## CoIrNb in P63/mmc
r²SCAN results
lowest zone-center optical phonon frequency (negative if imaginary): 111.4 cm-1

## La2LiSi2Zn in P-6m2
r²SCAN results
calculated band gap: 0.00 eV

## C6H4ClOTl in I-4
r2SCAN+rVV10 results
energy above the convex hull: 294 meV atom⁻¹
E_coh: 4.97 eV/atom
density ρ: 3.21 g/cc
formation energy with SOC: -0.176 eV/atom

## Ba6FIr in R-3
r²SCAN results
maximum ρλ over the transport axes: 68.7 ×10⁻¹⁶ Ω m²

## SrFe4Am3O12 in Pm
r2SCAN+U results
occupation n_2p per O atom: 5.0
EF-referenced center of mass of the occupied O 2p partial DOS: -3.46 eV

## C5H4MnN2O5 in P21
r2SCAN+rVV10 results
bulk modulus B0: 27 GPa

## BeF2(10-10) (P3121)/InBO3(10-11) (R-3c) interface, fit 2
r2SCAN+rVV10 results
work of separation: 1.32 J m⁻²
smallest cross-interface atomic separation: 1.63 angstrom

## hafnon (HfO4Si), W_{Si} defect
DD-RSH-CAM results
zero-phonon line for electron capture in charge state +2: 4.85 eV
relaxation energy E_rel (electron capture, initial charge +2): 1.41 eV
average phonon energy for electron capture in charge state +2: 98 meV
lower bound on the electron–phonon coupling strength (Huang–Rhys S) for electron capture at defect charge +2: 14.3
classical energy barrier to non-radiative electron capture by the defect in charge state +2: 2.11 eV
emission maximum assuming radiative electron capture by a center of charge +2: 3.44 eV

## BaBi2O12Si3Te(100) surface in P213
r²SCAN results
E_surf: 0.66 J m⁻²

## amorphous germanium-tellurium-selenium (20 at.% Ge, 74 at.% Te and 6 at.% Se)
r2SCAN+rVV10 results
remark: a learned potential made the glass; its conductivities tend to be high
k_min(300 K) in the Cahill-Pohl model: 0.22 W/mK
high-temperature amorphous limit of thermal conductivity (Cahill–Pohl): 0.23 W/mK
longitudinal sound velocity: 2.12 km s⁻¹
vT: 1.14 km s⁻¹

## ordered ZnGe0.5Si0.5N2 in I-4, hole carriers
HSE06+SOC results
thermopower at room temperature for a doping level of 1e+18 cm⁻³: 742 μV K⁻¹
thermopower at room temperature for a doping level of 1e+19 cm⁻³: 544 μV K⁻¹
thermopower at room temperature for a doping level of 1e+20 cm⁻³: 350 μV K⁻¹
thermopower at room temperature for a doping level of 1e+21 cm⁻³: 178 μV K⁻¹

## CsCuGe4K2 in Pnma
r²SCAN results
atomic volume: 29.6 A^3/atom

## low-temperature phase BiMn(21-30) surface in P63/mmc
r²SCAN results
E_surf: 0.71 J m⁻²

## Ag5Au4Sn in C2/m
r²SCAN results
ħω_p: 6.87 eV
RMS Fermi velocity: 10.7 ×10⁵ m/s
interconnect figure of merit ρλ: 11.7 ×10⁻¹⁶ Ω m²
lowest free-carrier plasma energy: 6.29 eV
maximum plasma frequency: 7.35 eV
electrical resistivity times electron mean free path (ρ·λ) for transport along the best axis: 9.81 ×10⁻¹⁶ Ω m²

## IrNbSr in P4/nmm
r²SCAN results
density of states at the Fermi level: 0.70 per eV per atom

## AsCsK2O4 in I-42m
rSCAN results
calculated direct band gap: 4.143 eV

## Ca5Mg in P-62m, neutral v_{Ca} defect (next to 10 Ca and 2 Mg), 36 atoms/cell
r²SCAN results
mean outward NN displacement Δr around the defect: -0.035 angstrom
displacement d_max of the most displaced host atom: 0.283 angstrom

## CoF7Li4 in F-43m
r2SCAN+U results
density ρ: 2.61 g/cc
formation energy with respect to competing phases: 42 meV atom⁻¹

## dhcp Pr
r²SCAN results
stiffness coefficient c11: 54.3 GPa
stiffness coefficient c12: 24.6 GPa
stiffness coefficient c13: 16.1 GPa
stiffness coefficient c33: 61.0 GPa
stiffness coefficient c44: 14.3 GPa
experiment: C11 49.4 GPa (hexagonal, single crystal, 298 K), C12 23 GPa (single crystal), C13 14.3 GPa (dhcp), C33 57.4 GPa (295 K, measured values compiled by Hearmon), C44 13.6 GPa (hexagonal, single crystal, 298 K)

## Ge3O4 in Pbam
r²SCAN results
Ge rms displacement from equilibrium along a, ⟨u_a²⟩^(1/2), at 298 K: 0.080 angstrom
RMS atomic displacement (Ge, b axis, 298 K): 0.089 angstrom
square root of the c-axis mean-square displacement (MSD) of Ge at 298 K: 0.073 angstrom
O rms displacement from equilibrium along a, ⟨u_a²⟩^(1/2), at 298 K: 0.086 angstrom
RMS atomic displacement (O, b axis, 298 K): 0.097 angstrom
square root of the c-axis mean-square displacement (MSD) of O at 298 K: 0.073 angstrom

## IrSbTe in P213
AMSET (on r2SCAN's bands) results
electron mobility in the cell: 108.5 cm²/(V s)
μh in the photovoltaic cell: 301.3 cm²/(V s)

## BaInSr4 in P4/mmm
r²SCAN results
logarithmic volume derivative of the magnetic moment: -0.27
hydrostatic bulk modulus: 14.2 GPa

## Ag2F7Hf in C2/c
r2SCAN and HSE06 results
ε(0): 15.1

## TaCoNi6 in P4/mmm
r²SCAN results
average QTAIM atomic volume of Ta: 12.2 Å3
average QTAIM atomic volume of Co: 10.6 Å3
average QTAIM atomic volume of Ni: 11.3 Å3

## P3Sc3Y in P213
r²SCAN results
remark: metallic, and in good metals electrons carry most of the heat
Pugh's ductility index (B/G): 2.37
longitudinal elastic wave velocity (vl): 6.20 km s⁻¹
transverse speed of sound: 3.22 km s⁻¹
average acoustic velocity: 3.61 km s⁻¹
Debye temperature (ΘD): 403 K
minimum phonon thermal conductivity: 0.99 W/mK

## Na10Sn12Sr in I-43m
r²SCAN results
effective LO phonon energy ħω_LO: 18 meV

## La2Pt6P3 in I41/amd
r²SCAN results
La 5d partial density of states at the Fermi level per eV per La atom: 0.39
La 4f partial density of states at the Fermi level per eV per La atom: 0.050
Pt 5d partial density of states at the Fermi level per eV per Pt atom: 0.45
P 3p partial density of states at the Fermi level per eV per P atom: 0.30

## CeHf7O16 in P1
r²SCAN results
ε(0): 24.5

## CuAgHgSnSe2Te2 in C2, +1.6% biaxial strain in the (010) plane
r²SCAN results
lowest zone-center optical phonon frequency (negative if imaginary): 20.19 cm-1

## Au2InMg2Sr in P-3m1
r²SCAN results
Vzz at the Sr nucleus: -1.45 ×10²¹ V/m²
EFG asymmetry parameter η at the Sr site: 0.00
magnitude of the Sr quadrupole coupling constant: 10.7 MHz
highest pure quadrupole resonance frequency of strontium: 1.78 MHz
Vzz at the Mg nucleus: 1.55 ×10²¹ V/m²
EFG asymmetry parameter η at the Mg site: 0.00

## Br6KPuV in P-31c
r2SCAN+U results
abs(m_spin) on Pu (SOC): 4.66 μB
abs(m_spin) on V (SOC): 2.61 μB
total spin moment (SOC included): 7.86 μB per formula unit

## As2BaZn in I4/mmm
r2SCAN+rVV10 results
average QTAIM atomic volume of Ba: 26.5 Å3
average QTAIM atomic volume of Zn: 14.2 Å3
average QTAIM atomic volume of As: 28.8 Å3